First-principles data

Calculations on AgBa$_{2}$ (space group I4/mmm, no. 139) with MACE-MPA-0 (machine-learned potential) yield a volume of 45 Å³ per atom.

With GGA-PBEsol, we obtain for Cs2BeO2 (space group C2/m) a volume of 22 Å³ per atom.

With r²SCAN, we obtain for RhCuCa$_{2}$N$_{2}$ (space group Pmmm, no. 47) a volume of 16 Å³ per atom.

With MACE-MPA-0 (machine-learned potential), we obtain for BaSr$_{4}$Te$_{5}$ (space group I4/mmm, no. 139) a volume of 39 Å³ per atom.

Calculations on YCrP$_{2}$O$_{8}$ (space group P$\bar{3}$m1, no. 164) with r2SCAN+U yield a volume of 12 Å³ per atom.

With PET-MAD-S 1.6 (machine-learned potential), we obtain for potassium niobium oxide (space group R$\bar{3}$, no. 148) a volume of 15 Å³ per atom. When KNbO3 (P4mm) is measured, the volume is 12.98 Å³/atom (diffraction).

With BEEF-vdW, we obtain for SnLu$_{4}$C$_{2}$As (space group P$\bar{6}$m2, no. 187) a volume of 20 Å³ per atom.

Calculations on Co3Sn3As4 (space group P21/c) with r2SCAN+rVV10 yield a volume of 18 Å³ per atom.